Calculated properties

Task: estimate the BLYP result for Rb2NaRhH6 (P-3m1).
Answer: bulk elastic modulus 11 GPa

Q: What does PBEsol+DMFT give for Fe3InCd2 (P4/mmm)?
A: The largest long-lived d-shell local moment in the paramagnetic state is 2.348 μB and the largest instantaneous d-shell magnetic moment is 2.570 μB.

Task: estimate the DFT-r2SCAN result for cubic IrCaSr2O6 (Fm-3m).
Answer: ΔE_hull 49 meV atom⁻¹, E_coh 5.30 eV atom⁻¹, mass density 6.02 g/cm^3 and spin-orbit-corrected formation energy per atom -2.327 eV atom⁻¹

Task: estimate the r2SCAN+rVV10 result for Ir(001) on ScPO4(100) (zircon structure) (remark: this method failed a lab check: a work of adhesion's change between two substrates).
Answer: work of separation 1.06 J/m², effective work of adhesion min(W_sep, 2γ_metal) 1.06 J/m² and contact angle (CA) 135 deg

Experimentally, La3Si6N11 (P4bm) has a volume of 12.59 Å³/atom (293 K, diffraction).
Q: What does DFT-r2SCAN give for tetragonal La3Si6N11 (P4bm)?
A: The average volume per atom is 12.6 Å3/atom.

Q: What does DFT-r2SCAN give for 121Sb Mössbauer spectroscopy of cubic Fe4NdSb12 (Im-3)?
A: The Sb isomer shift relative to InSb is -0.62 mm/s, the e²qQ for Sb is 7.71 mm/s, the EFG tensor eigenvalue V_zz for Sb is -17.6 ×10²¹ V/m² and the EFG asymmetry (Sb) is 0.45.

Task: estimate the DFT-r2SCAN result for tetragonal gamma-lithium aluminium oxide.
Answer: largest principal value of the r2SCAN BTE lattice thermal conductivity tensor at room temperature 21.31 W m-1 K-1

Task: estimate the r2SCAN+U result for triclinic Nb15CrNi8O48 (P1).
Answer: calculated E_g (with SOC) 0.98 eV

Task: estimate the DFT-r2SCAN result for tetragonal Au2Fe3 (I4/mmm).
Answer: N(E_F) 0.44 per eV per atom

Q: What does r2SCAN+rVV10 give for monoclinic HfTl2I4Cl2 (C2/m)?
A: The 3p orbital population per Cl atom (occupied states) is 5.4 and the barycentre of the filled part of the Cl 3p band referenced to the valence band edge E_v is -2.69 eV.

Q: What does DFT-r2SCAN give for tetragonal Sn2Mg4Ca (P42/mnm)?
A: The unscreened Drude ħω_p is 2.86 eV, the unscreened plasma energy (minimum over polarisation directions) is 2.57 eV, the energy of the lowest plasmon mode is 12.00 eV, the total solar absorptance of an opaque surface is 42 %, the luminous transmittance of a 10 nm thick film is 16 % and the spectral width of the hyperbolic regime is 0.00 eV.

Q: What does r2SCAN+U give for cubic MoTl2LiF6 (Fm-3m)?
A: The calculated smallest direct gap is 3.50 eV and the calculated E_g (with SOC) is 3.26 eV.

Q: What does DFT-r2SCAN give for monoclinic MgNa2SiO4 (Pc) (remark: signs depend on the cell's orientation)?
A: The piezoelectric coefficient d31 is 0.2 pC/N, the piezoelectric coefficient d32 is -0.7 pC/N, the piezoelectric coefficient d33 is 0.4 pC/N and the piezoelectric coefficient d35 is 6.1 pC/N.

Measurements on SbNbO4 (Pna21) find a volume of 13.47 Å³/atom (diffraction).
Task: estimate the r2SCAN+D3(BJ)-ATM result for SbNbO4 (I41/a).
Answer: average volume per atom 12.6 Å3/atom

Q: What does DFT-r2SCAN give for RhIrPt2 (R3m)?
A: The E_form is 0.00 eV atom⁻¹.

Q: What does DFT-r2SCAN give for tetragonal scandium tellurate (P42/mnm)?
A: The mean Bader charge on scandium atoms is 2.16 e, the mean Bader charge on tellurium atoms is 3.49 e and the mean Bader charge on oxygen atoms is -1.30 e.